Calculations on iron(II) sulfide (P2/c) with r2SCAN yield a net magnetization of 0.00 Bohr magnetons per atom. Calculations on CN2O2Tm2 (P-3m1) with r2SCAN yield a square root of the per-axis mean-square displacement (MSD) of Tm at 0 K of 0.029 angstrom, a square root of the per-axis mean-square displacement (MSD) of C at 0 K of 0.056 angstrom, a square root of the per-axis mean-square displacement (MSD) of O at 0 K of 0.051 angstrom and a square root of the per-axis mean-square displacement (MSD) of N at 0 K of 0.063 angstrom. With r2SCAN, we obtain for Y2ScMg (Imm2) a ρ × λ (worst axis) of 24.1 ×10⁻¹⁶ Ω m². Calculations on KNOTi (Pca21) with r2SCAN yield a bulk modulus B_0 of 58 GPa. Calculations on AlAs3Rb6 (P21/m) with r²SCAN+rVV10 yield an E_f of -0.59 eV atom⁻¹. Calculations on AgP15 (P-1) with r²SCAN+rVV10 yield an Ag 4d orbital occupancy per atom of 9.8, a VBM-referenced center of mass of the occupied Ag 4d partial DOS of -4.13 eV, a P 3p orbital occupancy per atom of 3.3 and a VBM-referenced center of mass of the occupied P 3p partial DOS of -4.24 eV. With r²SCAN+U, we obtain for CoGeNa2O4 (Pc) a volume per atom of 13.3 Å3/atom. Experimentally, it has a volume of 13.38 Å³/atom (diffraction). Calculations on the (100) surface of MgCo2Si (P4/mmm) (ending in half a plane of MgSi over 2 Co) with r2SCAN yield an out-of-plane displacement of outer magnesium atoms (positive away from the slab centre) of 0.03 angstrom and an out-of-plane displacement of outer silicon atoms (positive away from the slab centre) of -0.14 angstrom.